At the r²SCAN level, Sc2Co2Si (C2/c) shows a Néel point of 176 K, a magnetic transition temperature (MFA) of 366 K and a paramagnetic Curie–Weiss temperature of 127 K. According to r²SCAN, La4ZnIn2 (#166) has a Néel point of 70 K, a magnetic transition temperature (MFA) of 107 K and a magnon energy bandwidth of 319 meV. At the r2SCAN+U level, Sr3LaMn2Ti2O12 (#1) shows a Néel point of 25 K, a magnetic transition temperature (MFA) of 367 K, a paramagnetic Curie–Weiss temperature of 305 K, a magnon energy bandwidth of 111 meV and a fastest spin-wave speed of 2.8 km s⁻¹. At the r²SCAN level, Ba2Fe2O5 (Imma) shows a Néel point of 663 K, a magnetic transition temperature (MFA) of 1180 K, a paramagnetic Curie–Weiss temperature of -1120 K, a magnon energy bandwidth of 153 meV, a fastest spin-wave speed of 45 km s⁻¹ and a lowest magnon velocity of 31 km s⁻¹. According to r2SCAN+U, CsMn(CO3)2 (#2) has a Néel point of 30 K, a magnetic transition temperature (MFA) of 67 K, a paramagnetic Curie–Weiss temperature of 1.8 K, a magnon energy bandwidth of 13 meV and a fastest spin-wave speed of 3.6 km s⁻¹. At the r2SCAN+U level, Cs3BaMn2F9 (#164) shows a Néel point of 12 K, a magnetic transition temperature (MFA) of 32 K, a paramagnetic Curie–Weiss temperature of -32 K, a magnon energy bandwidth of 3.3 meV and a fastest spin-wave speed of 1.3 km s⁻¹. At the r2SCAN+U level, BaCoSbO5 (#15) shows a Néel point of 36 K, a magnetic transition temperature (MFA) of 56 K, a paramagnetic Curie–Weiss temperature of -66 K, a magnon energy bandwidth of 8.0 meV, a fastest spin-wave speed of 5.6 km s⁻¹ and a lowest magnon velocity of 1.9 km s⁻¹. At the r2SCAN+U level, double perovskite Ba2NiMoO6 (#225) shows a Néel point of 37 K, a magnetic transition temperature (MFA) of 51 K, a paramagnetic Curie–Weiss temperature of -60 K, a magnon energy bandwidth of 14 meV and a fastest spin-wave speed of 10 km s⁻¹. In the lab, it shows a Néel temperature of 64.3 K (for Ni, of the Ni moments, by neutron diffraction, on a powder). At the r2SCAN+U level, ZnFeF5 (#2) shows a Néel point of 44 K, a magnetic transition temperature (MFA) of 127 K, a paramagnetic Curie–Weiss temperature of -142 K, a magnon energy bandwidth of 14 meV, a fastest spin-wave speed of 7.3 km s⁻¹ and a lowest magnon velocity of 1.6 km s⁻¹. According to r²SCAN, NaMnSeS (#59) has a Néel point of 46 K, a magnetic transition temperature (MFA) of 184 K and a paramagnetic Curie–Weiss temperature of -342 K. At the r2SCAN+U level, MnGaTaO6 (P42nm) shows a Néel point of 14 K, a magnetic transition temperature (MFA) of 19 K, a paramagnetic Curie–Weiss temperature of 7.5 K, a magnon energy bandwidth of 5.0 meV and a fastest spin-wave speed of 0.81 km s⁻¹.